{"formula": "Zn2PtO4", "sg": "P4322", "xc": "r²SCAN", "vibrational entropy (50 K) [J/(mol K)]": 8.4, "vibrational entropy (100 K) [J/(mol K)]": 33.6, "vibrational entropy (200 K) [J/(mol K)]": 88.2, "vibrational entropy (298 K) [J/(mol K)]": 136.5, "vibrational entropy (600 K) [J/(mol K)]": 241.5, "vibrational entropy (1000 K) [J/(mol K)]": 326.2}
{"formula": "Lu2Si2O7 (lutetium disilicate)", "sg": "P43212", "xc": "r²SCAN", "isochoric heat capacity (50 K) [J/(mol K)]": 28, "isochoric heat capacity (100 K) [J/(mol K)]": 75, "isochoric heat capacity (200 K) [J/(mol K)]": 145, "isochoric heat capacity (298 K) [J/(mol K)]": 187, "isochoric heat capacity (600 K) [J/(mol K)]": 242, "isochoric heat capacity (1000 K) [J/(mol K)]": 262}
{"formula": "Rb2NaZnF6", "sg": "Fm-3m", "xc": "r²SCAN", "energy above hull [meV/atom]": 0.0, "cohesive energy [eV/atom]": 3.58, "states at Fermi level [per eV per atom]": 0.63, "unenhanced Sommerfeld coefficient [mJ/(mol K²)]": 14.9, "density [g/cm³]": 4.17}
{"formula": "MgVNi14", "sg": "P4/mmm", "xc": "r²SCAN", "energy above hull [meV/atom]": 39, "cohesive energy [eV/atom]": 4.52, "states at Fermi level [per eV per atom]": 0.96, "unenhanced Sommerfeld coefficient [mJ/(mol K²)]": 36.2, "density [g/cm³]": 8.55}
{"formula": "Zr2Co3Ge4", "sg": "Cmce", "xc": "r²SCAN", "energy above hull [meV/atom]": 20, "cohesive energy [eV/atom]": 5.04, "states at Fermi level [per eV per atom]": 0.54, "unenhanced Sommerfeld coefficient [mJ/(mol K²)]": 11.43, "density [g/cm³]": 8.28}
{"formula": "ScNiSi", "sg": "Imma", "xc": "PBEsol+DMFT", "electronic heat capacity coefficient γ [mJ/(mol K²)]": 5.388}
{"formula": "Y2RuAuGa4", "sg": "Amm2", "xc": "r²SCAN", "energy above hull [meV/atom]": 79, "cohesive energy [eV/atom]": 4.33, "states at Fermi level [per eV per atom]": 0.55, "unenhanced Sommerfeld coefficient [mJ/(mol K²)]": 10.32, "density [g/cm³]": 8.39, "formation energy with spin-orbit coupling [eV/atom]": -0.679}
{"formula": "Sc3Ag2", "sg": "I4/mmm", "xc": "r²SCAN", "energy above hull [meV/atom]": 19, "cohesive energy [eV/atom]": 3.77, "states at Fermi level [per eV per atom]": 0.72, "unenhanced Sommerfeld coefficient [mJ/(mol K²)]": 8.45, "density [g/cm³]": 5.55}
{"formula": "KEuPd2F8", "sg": "I422", "xc": "r²SCAN", "energy above hull [meV/atom]": 29, "cohesive energy [eV/atom]": 4.06, "states at Fermi level [per eV per atom]": 0.71, "unenhanced Sommerfeld coefficient [mJ/(mol K²)]": 20.0, "density [g/cm³]": 5.19}
{"formula": "VGe", "sg": "P213", "xc": "PBEsol+DMFT", "electronic heat capacity coefficient γ [mJ/(mol K²)]": 3.100}
{"formula": "TaAlCo3Cu", "sg": "R3m", "xc": "PBEsol+DMFT", "electronic heat capacity coefficient γ [mJ/(mol K²)]": 27.126}
{"formula": "YNi5", "sg": "P6/mmm", "xc": "r²SCAN", "isochoric heat capacity (50 K) [J/(mol K)]": 32.4, "isochoric heat capacity (100 K) [J/(mol K)]": 86.4, "isochoric heat capacity (200 K) [J/(mol K)]": 127.8, "isochoric heat capacity (298 K) [J/(mol K)]": 139.2, "isochoric heat capacity (600 K) [J/(mol K)]": 147.0, "isochoric heat capacity (1000 K) [J/(mol K)]": 148.8}
{"formula": "Hf4IrPt3", "sg": "Pmm2", "xc": "r²SCAN", "energy above hull [meV/atom]": 9, "cohesive energy [eV/atom]": 7.37, "states at Fermi level [per eV per atom]": 0.59, "unenhanced Sommerfeld coefficient [mJ/(mol K²)]": 11.12, "density [g/cm³]": 16.75, "formation energy with spin-orbit coupling [eV/atom]": -1.166}
{"formula": "TiMoGe4", "sg": "C2/m", "xc": "r²SCAN", "energy above hull [meV/atom]": 112, "cohesive energy [eV/atom]": 4.49, "states at Fermi level [per eV per atom]": 0.33, "unenhanced Sommerfeld coefficient [mJ/(mol K²)]": 4.62, "density [g/cm³]": 7.77}
{"formula": "CoAlGe", "sg": "Imma", "xc": "PBEsol+DMFT", "electronic heat capacity coefficient γ [mJ/(mol K²)]": 5.883}
{"formula": "LaZn2In", "sg": "Pmma", "xc": "r²SCAN", "energy above hull [meV/atom]": 51, "cohesive energy [eV/atom]": 2.77, "states at Fermi level [per eV per atom]": 0.36, "unenhanced Sommerfeld coefficient [mJ/(mol K²)]": 3.36, "density [g/cm³]": 7.16}
{"formula": "Ba5InI4", "sg": "I4/m", "xc": "r²SCAN+rVV10", "energy above hull [meV/atom]": 0.0, "cohesive energy [eV/atom]": 3.39, "states at Fermi level [per eV per atom]": 0.33, "unenhanced Sommerfeld coefficient [mJ/(mol K²)]": 7.7, "density [g/cm³]": 4.96, "formation energy with spin-orbit coupling [eV/atom]": -1.419}
{"formula": "V", "sg": "Pm-3n", "xc": "r²SCAN", "energy above hull [meV/atom]": 41, "cohesive energy [eV/atom]": 4.63, "states at Fermi level [per eV per atom]": 0.75, "unenhanced Sommerfeld coefficient [mJ/(mol K²)]": 1.78, "density [g/cm³]": 6.26, "measured": "V (Im-3m): cohesive energy = 5.34 eV per atom (with the zero-point energy taken out), density = 6.09 g/cm³ (298 K, X-ray density); V (bcc, Im-3m): Sommerfeld coefficient = 9.2 mJ/(mol K²) (specific heat)"}
{"formula": "Y2AgF7", "sg": "R-3m", "xc": "r²SCAN", "vibrational entropy (50 K) [J/(mol K)]": 29, "vibrational entropy (100 K) [J/(mol K)]": 89, "vibrational entropy (200 K) [J/(mol K)]": 199, "vibrational entropy (298 K) [J/(mol K)]": 282, "vibrational entropy (600 K) [J/(mol K)]": 444, "vibrational entropy (1000 K) [J/(mol K)]": 569}
{"formula": "Er3FeSi3", "sg": "C2/m", "xc": "r²SCAN", "energy above hull [meV/atom]": 3, "states at Fermi level [per eV per atom]": 0.47, "unenhanced Sommerfeld coefficient [mJ/(mol K²)]": 7.70, "density [g/cm³]": 7.88, "net moment without 4f moments [μB per formula unit]": 0.00}
{"formula": "Co7Pb", "sg": "I4/mmm", "xc": "PBEsol+DMFT", "electronic heat capacity coefficient γ [mJ/(mol K²)]": 106.56}
{"formula": "V3CoN", "sg": "Cmcm", "xc": "r²SCAN", "energy above hull [meV/atom]": 74, "cohesive energy [eV/atom]": 5.35, "states at Fermi level [per eV per atom]": 0.62, "unenhanced Sommerfeld coefficient [mJ/(mol K²)]": 7.25, "density [g/cm³]": 6.78}
{"formula": "YFe2GeP", "sg": "I4mm", "case": "+2.4% uniaxial strain along [110]", "xc": "PBEsol+DMFT", "electronic heat capacity coefficient γ [mJ/(mol K²)]": 7.605}
{"formula": "Pt3Cu5", "sg": "Cmmm", "xc": "r²SCAN", "energy above hull [meV/atom]": 18, "cohesive energy [eV/atom]": 4.72, "states at Fermi level [per eV per atom]": 0.45, "unenhanced Sommerfeld coefficient [mJ/(mol K²)]": 8.40, "density [g/cm³]": 14.39, "formation energy with spin-orbit coupling [eV/atom]": -0.142}